monoclinic CaAgMo₂O₈ in P2₁ by r2SCAN+U → shear elastic modulus 21 GPa, Young's modulus E 58 GPa
MoNi2 in Cmcm by HISS → theoretical band gap 0.00 eV
rhombohedral Bi₃Sb in R3m by r2SCAN+rVV10 → partial DOS of Bi 6s states at EF per eV and Bi atom 0.008, partial DOS of Bi 6p states at EF per eV and Bi atom 0.048, partial DOS of Sb 5s states at EF per eV and Sb atom 0.009, partial DOS of Sb 5p states at EF per eV and Sb atom 0.060
orthorhombic OsSe₂Cl₁₂ in Fdd2 by r2SCAN+rVV10 → mean Os spin magnetic moment including the spin polarization it induces 2 Bohr magnetons
rhombohedral Rb₄Sm₃BiSe₈ in R3̄m by r2SCAN+rVV10 → ab-plane effective electron mass 0.64 m_e, conduction-band effective mass along c 0.78 m_e
kagome FeSn in P6/mmm by HSE06 → theoretical band gap 0.00 eV; vs experimental value: band gap 0 eV (metallic, no gap)
monoclinic MgCdZnO₃ in Cm by r2SCAN → lowest optical-branch frequency at the BZ center (negative for an imaginary mode) 88.91 cm^-1, Tr(κL)/3 at room temperature 17.30 W/(m·K), directionally averaged lattice thermal conductivity at room temperature without isotope scattering 18.08 W/(m·K)
trigonal NbZr₅C₆ in P3̄m1, constrained to the NbTi₅C₆ lattice by HSE06 → density of electronic states g(E) within roughly 0.4 eV on either side of the Fermi level 0.158 states/eV per atom
chalcopyrite CuGaTe2 in I-42d, +0.75% uniaxial strain along [001] by MACE-MPA-0 (machine-learned potential) → energy relative to the unstrained structure 0.199 meV/atom, applied uniaxial stress (σ > 0 for tension) 0.295 GPa
triclinic Mo₃WSe₁₂ in P1̄ by PET-MAD-S 1.6 (machine-learned potential) → lowest optical-branch frequency at the BZ center (negative for an imaginary mode) 26.69 cm^-1
La4Si2O7Se3 in I41/amd, F on O's site, site 32i at 0.12 0.11 0.04 by r2SCAN with HSE06 band edges → ZPL for capture of a valence-band hole (initial charge state -1) 2.17 eV, relaxation energy for hole capture in charge state -1 0.96 eV, avg. phonon energy (h⁺ capture at q = -1) 62 meV, Huang–Rhys factor S (lower bound, hole capture, q = -1) 15.5, classical energy barrier for hole capture by multiphonon emission at charge -1 0.38 eV, Eem (radiative h⁺ capture, initial charge -1) 1.20 eV
Ba2Sn3Ge2 in C2/m by r2SCAN → imaginary part of the interband dielectric function at 0.5 eV 38, imaginary part of the interband dielectric function at 0.75 eV 29, imaginary part of the interband dielectric function at 1 eV 24, imaginary part of the interband dielectric function at 1.25 eV 17, imaginary part of the interband dielectric function at 1.5 eV 15, imaginary part of the interband dielectric function at 2 eV 18
cubic LiZrRhPb in F4̄3m by PBEsol → total (electronic + ionic) dielectric constant 30.8
monoclinic CsTl₂OsCl₈ in P2/m by HSE06 → theoretical direct band gap 0.86 eV
trigonal Ti₃Pt₂NiSi₃ in P3m1, +2% strain along [112̄0], no Poisson relaxation by B3PW91 → theoretical band gap 1.74 eV
CdInF3 in C2/m by r2SCAN+rVV10 shifted to the HSE06 gap → n(0) 2.15, high-frequency dielectric constant 4.61, refractive index at 589 nm 2.49, birefringence Δn at long wavelengths 0.554, optical anisotropy Δn (589 nm) 0.978, photon energy hν at the 1 per micron onset of direct absorption 2.28 eV